In the lab, SrTa4O11 (P6322) shows a volume of 13.05 Å³/atom (295 K, diffraction). At the r²SCAN level, SrTa₄O₁₁ (P6₃22, #182) shows an average volume per atom of 13.1 A^3/atom.